Computed values

Crystal, Symmetry, Case, observed, Theory, Remark, Result
Ba2Br5, #72, "-2.25% biaxial strain in the (001) plane, other dimensions held", -, HSE12s, -, "density of states N(E) averaged over approximately EF ± 0.4 eV 0.174 states/eV per atom; strain energy Es 6.484 meV per atom; average in-plane normal stress (+ tensile, − compressive) -1.494 GPa"
Y6Pd2LiHg3, I4mm, -, -, DFT (r2SCAN), -, density of states N(E) averaged over approximately EF ± 0.4 eV 0.652 states/eV per atom
ordered Hf1.5Zr1.5Co2Si3, #38, "substitutional Au impurity at the Co site (site 2 of 2), 1 in 12", -, DFT (PBEsol), -, density of states N(E) averaged over approximately EF ± 0.4 eV 0.722 states/eV per atom
NiSb4Te7, #164, at 2 GPa, -, rev-vdW-DF2, "doubtful: the average over energy may be far from the value at the Fermi level itself, and can even change the other way", density of states N(E) averaged over approximately EF ± 0.4 eV 0.468 states/eV per atom
MnCo3, R-3m, -, "Co0.75Mn0.25 (alloy, Fm-3m): ordered moment 0.6 μB (for Co, average moment)", DFT (PBEsol), -, density of states N(E) averaged over approximately EF ± 0.4 eV 1.663 states/eV per atom; spin polarisation near the Fermi level 15.69 %; largest single-site spin moment (m_max) 0.742 Bohr magnetons
SrRh2Si2, #139, -, -, DFT (r2SCAN), -, density of states N(E) averaged over approximately EF ± 0.4 eV 0.315 states/eV per atom; Hill shear modulus 71.54 GPa; Hill Young's modulus EH 170.4 GPa; elastic constant C11 236.4 GPa; elastic constant C12 97.79 GPa; elastic constant C13 51.27 GPa
Fe5B2Pb, #140, -, -, DFT (r2SCAN), -, density of states N(E) averaged over approximately EF ± 0.4 eV 0.602 states/eV per atom; spin polarisation near the Fermi level -38.51 %; largest single-site spin moment (m_max) 2.441 Bohr magnetons
ordered Zr0.5Ti0.5TaV2Ge2, #25, -, -, SOGGA, -, density of states N(E) averaged over approximately EF ± 0.4 eV 0.531 states/eV per atom